compound & symmetry & case & experiment & method & remark & result \\
\hline
Zr3Ni8Pt & R3m & - & - & DFT (r2SCAN) & - & interband ε2 averaged over 800–2500 nm 62 \\
monoclinic K₂CoO₂ & P2₁/c & - & - & DFT (r2SCAN) & - & average volume per atom 18.7 Å³ per atom \\
tetragonal ordered Sr₀.₅Ca₀.₅O & P4/mmm & - & - & DFT (r2SCAN) & - & ΔE (vs. R3̄m phase) 25.19 meV/atom \\
hexagonal Hf₂Zr₇ & P6̄2m & (101̄0) face, 14.9 Å thick layer & - & hybrid DFT (HSE06) & - & DOS within ~0.2 eV of EF 1.009 states/eV per atom \\
orthorhombic Mg₃Ga₃Sn & Cmmm & - & - & DFT (r2SCAN) & - & average QTAIM charge of Mg 1.53 e; average QTAIM charge of Ga -1.01 e; average QTAIM charge of Sn -1.54 e \\
rhombohedral ordered Cd₀.₅Zn₀.₅Te₀.₅Se₀.₅ & R3m & 300 K & - & r2SCAN+rVV10 & - & κL along a 7.0 W/m-K; lattice thermal conductivity along the b axis 7.0 W/m-K; lattice thermal conductivity κl in the c direction 6.2 W/m-K \\
hexagonal Gd2O3 & P-3m1 & - & - & PBEsol+SOC & - & largest single-site spin moment (m_max) 6.736 μ_B; maximum absolute m_orb over all atomic sites 0.016 μ_B \\
tetragonal CuZn₂GaTe₄ & I4̄2m & - & - & hybrid DFT (HSE06) & - & computed bandgap energy 1.77 eV \\
tetragonal Sr₂AlMoO₆ & I4/mmm & - & - & r2SCAN+U & - & hull distance 0.0 meV/atom; ρ_calc 5.62 g/cm^3 \\
gallium arsenide (110) covered by terbium monotelluride (100) & - & - & - & r2SCAN+rVV10 with HSE06 band edges & this method failed a lab check: a barrier's change between two metals on one substrate; 4f levels left out & electron Schottky barrier 0.458 eV; hole Schottky barrier 0.848 eV \\
monoclinic K₃TiCl₇ & Cm & - & - & r2SCAN+rVV10 & - & electron effective mass me* along the b direction 8.1 m0; electron effective mass me* at 11° from a 9.4 m0; electron effective mass at 11° from the normal to the ab plane 21 m0 \\
cubic Ti₄Cu₂O & Fd3̄m & - & - & r2SCAN+DMFT at 600 K with a fixed double counting, paramagnetic & - & paramagnetic DMFT band gap 0.0 eV; DMFT quasiparticle mass enhancement m*/mb 1.47; DMFT-calculated electronic heat capacity coefficient per f.u. 32.1 mJ/(mol K²); equal-time local moment from DMFT 1.648 μ_B; local magnetic moment at long times in dynamical mean-field theory 0.37 μ_B \\
cubic TiFe₄In & F4̄3m & biaxially strained by +1.6% in the (111) plane & - & PBEsol+DMFT & - & largest long-lived d-shell local moment in the paramagnetic state 1.171 μ_B; max. d-shell μ_inst 2.071 μ_B; effective mass enhancement 2.645 \\
hexagonal BaZnGe & P6₃/mmc & neutral Zn-site vacancy, Zn-rich & - & DFT (r2SCAN) & - & formation energy of the unrelaxed defect 1.51 eV \\
CoSn (101̄0)/LaCuO₃ (011̄2) interface & - & - & - & r2SCAN+rVV10 & - & ideal work of separation 3.78 J m-2; minimum atom–atom distance between film and substrate 1.82 Å; contact potential difference -2.08 eV \\
monoclinic BaZrCl₆ & C2/c & - & - & r2SCAN + SOC & - & magnitude of the valence-band spin splitting 0.00 meV; spin-splitting coefficient αVB 0.00 eV Å; spin splitting of the conduction band 0.00 meV; spin-splitting parameter α of the conduction band 0.00 eV Å \\
hexagonal MnCoSi & P6̄2m & - & - & DFT (r2SCAN) & - & interband contribution to ε2 at 3 eV 17; interband contribution to ε2 at 5 eV 7.0 \\
Y6N5F & C2/m & - & - & DFT (r2SCAN) & - & shear modulus of elasticity 107 GPa; Young modulus 260 GPa; transverse contraction ratio 0.21; ρ_calc 5.86 g/cm^3; incompressibility K 150 GPa; universal elastic anisotropy index 0.02 \\
tetragonal SmAlGe & I4₁md & - & - & DFT (r2SCAN) & - & wavelength of the reflectance dip 410 nm; dip reflectance 41 % \\
monoclinic C₁₆H₁₂Cl₄N₂ & P2₁/c & - & - & r2SCAN+rVV10 & - & electron band mass 25.00 m0 \\
orthorhombic Ba₄PdZn₃ & Pmm2 & - & - & DFT (r2SCAN) & - & bulk resistivity at room temperature 130.0 uOhm cm \\
Yb2Zn17 & R-3m & - & volume = 16.38 Å³/atom (diffraction) & DFT (r2SCAN) & - & average volume per atom 15.6 Å³ per atom \\
double perovskite barium magnesium tungstate & - & - & - & DFT-PBEsol & - & 50th-percentile optical transition energy 8.136 eV \\
trigonal SrRuIrO₆ & P312 & - & - & MGGAC & doubtful & net spin moment 0.11 μ_B/atom \\